DFT results

According to WC, the (110) facet of monoclinic Rh3Cu7 in No. 12 (thickness t = 7.0 Å) has a work function φ of 4.61 eV.
Experimentally, CoGa3 (P42/mnm) has a = 6.23, c = 6.431 Å (tetragonal). At the r2SCAN+rVV10 level, tetragonal CoGa3 in No. 136 shows a cell parameter a of 6.162 angstrom and a lattice parameter c of 6.368 angstrom.
At the r2SCAN+SOC level, hole transport in rhombohedral AgBiS2 (silver bismuth sulphide) in No. 166 (remark: The undoped crystal's own electrons and holes change the coefficient by 10 μV/K or more up to 10¹⁹ per cm³ at 600 K and up to 10²⁰ at 900 K, and the second set's often at heavier doping and lower temperature too. Those values hang on the gap, and on giving electrons and holes the same relaxation time. r2SCAN usually makes a gap too narrow. HSE06 gives these bands a gap of 0.67 eV) shows a maximum PF/τ at 300 K of 45 ×10¹⁰ W/(m K² s), a maximum PF/τ at 600 K of 120 ×10¹⁰ W/(m K² s) and a maximum PF/τ at 900 K of 190 ×10¹⁰ W/(m K² s).
At the PBEsol+DMFT at 600 K with a fixed double counting level, monoclinic AgCuSe3 in No. 15 shows a share of the density of states projected onto magnetic ions at the poorer gap edge in dynamical mean-field theory (0 if there is no gap or a wide band sets it) of 0.00 %.
At the r2SCAN level, tetragonal Rh2HfSn in No. 139 shows an enthalpy of formation of -0.84 eV atom⁻¹.
According to BEEF-vdW, kyawthuite (bismuth antimonate) has an enthalpy of formation of -1.34 eV atom⁻¹.
At the r2SCAN level, In5GaAlP7 in R3m (+1.2% biaxial strain in the (0001) plane) shows an out-of-plane strain ε_⊥ for the (0001) orientation of -0.658 %.
According to r2SCAN+SOC, CB electrons in tetragonal ordered ZnSn0.5Ge0.5As2 in No. 82 (remark: The undoped crystal's own electrons and holes change the coefficient by 10 μV/K or more up to 10¹⁸ per cm³ at 900 K, and the second set's often at heavier doping and lower temperature too. Those values hang on the gap, and on giving electrons and holes the same relaxation time. r2SCAN usually makes a gap too narrow. HSE06 gives these bands a gap of 0.82 eV) has a 600 K Seebeck coefficient when doped to 1e+18 carriers per cubic centimeter of -193 uV/K, a 600 K Seebeck coefficient when doped to 1e+19 carriers per cubic centimeter of -111 uV/K and a 600 K Seebeck coefficient when doped to 1e+20 carriers per cubic centimeter of -116 uV/K.
According to r2SCAN, the (001) surface of Mn5Co in Cmmm (ending in Mn2Co over 3 Mn) has a work function φ of 4.49 eV.
According to r2SCAN, Na2MgAlF7 in Imma has an electric field gradient V_zz at Mg of -0.85 ×10²¹ V/m², an asymmetry parameter of the electric field gradient at Mg of 0.07, an unsigned quadrupole coupling constant (QCC) of Mg of 4.10 MHz, a highest pure quadrupole resonance frequency of magnesium of 1.23 MHz, an electric field gradient V_zz at Al of 0.54 ×10²¹ V/m² and an asymmetry parameter of the electric field gradient at Al of 0.41.
According to PBEsol, cubic Laves phase HfFe2 has a lowest principal resistivity ρ_min at 300 K (phonon scattering only) of 19.90 micro-ohm cm, a mean spin polarization of the phonon-limited electrical conductivity of 11 %, a magnitude of the mean spin polarization P of the phonon-limited conductivity of 11 % and a maximum spin polarization of the phonon-limited current over all directions of 11 %.
At the r2SCAN with HSE06 band edges level, a film of Hf2Ga3 on GaAs(100) (remark: this method failed its lab check) shows a Schottky barrier to the conduction band of 0.53 eV and a Schottky barrier to the valence band of 0.69 eV.
According to r2SCAN+rVV10, a neutral Zn monovacancy in rhombohedral Mg4Zn3 in No. 148 (Zn-rich case, periodic cell with 28 atoms) has a ΔE_f of 0.42 eV.
At the r2SCAN level, monoclinic Ca5N2S2 in No. 12 shows an avg. on-site spring constant k of Ca of 107 N/m, an avg. on-site spring constant k of N of 115 N/m and an avg. on-site spring constant k of S of 93 N/m.
At the r2SCAN level, tetragonal La8Rh5Au in No. 82 shows a La 5d partial density of states at the Fermi level per eV per La atom of 0.26, a La 4f partial density of states at the Fermi level per eV per La atom of 0.031, a Rh 4d partial density of states at the Fermi level per eV per Rh atom of 0.074 and an Au 5d partial density of states at the Fermi level per eV per Au atom of 0.021.
In the lab, AlFe0.5Ni0.5 (alloy, Pm-3m) shows a formation enthalpy of -89 kJ/mol (high-temperature direct synthesis calorimetry). According to SevenNet-0 (machine-learned potential), FeNiAl2 in P4/mmm has an enthalpy of formation of -0.56 eV atom⁻¹.
According to HSE06+SOC, hole transport in wurtz-stannite Cu2CdSiSe4 has a maximum power factor divided by relaxation time at 300 K with a Seebeck coefficient magnitude of at least 100 μV/K of 5.2 ×10¹⁰ W/(m K² s).
At the r2SCAN level, a neutral Sc monovacancy in tetragonal Sc3AgAu2 in No. 123 (Wyckoff position 1a at (0, 0, 0), Sc-rich limit) shows a ΔE_f of 1.73 eV.
At the HSE06+SOC level, CB electrons in orthorhombic LiMgVO4 in No. 63 shows a maximum PF/τ at 300 K of 9.7 ×10¹⁰ W/(m K² s), a maximum PF/τ at 600 K of 19 ×10¹⁰ W/(m K² s) and a maximum PF/τ at 900 K of 20 ×10¹⁰ W/(m K² s).
According to r2SCAN, tetragonal Sc3MnIn2 in No. 123 (remark: doubtful) has a cell volume per atom of 21.3 Å³/atom.
At the r2SCAN level, AgPtAsS2 in Cmc21 shows an excess energy of the non-polar reference phase over the polar crystal of 312 meV/atom.
Experimentally, ZrC (Fm-3m) has a bulk modulus of 223 GPa (cubic, 293 K, polycrystal average from single-crystal data). At the MS2 level, cubic zirconium(IV) carbide shows a compression modulus of 233 GPa.
At the r2SCAN level, monoclinic CsSb2F11 in No. 14 shows a Sb–F nearest-neighbor distance of 1.87 angstrom and a Cs–F nearest-neighbor distance of 3.06 angstrom.
At the r2SCAN+rVV10 level, ML WSi2N4 contacted by PtTe2 shows an unrelaxed W_sep of 0.274 J m⁻², a vertical distance between the monolayer and the surface of 3.54 angstrom, a contact work function of 4.42 eV and a ΔE_vac on adding the sheet of -0.184 eV.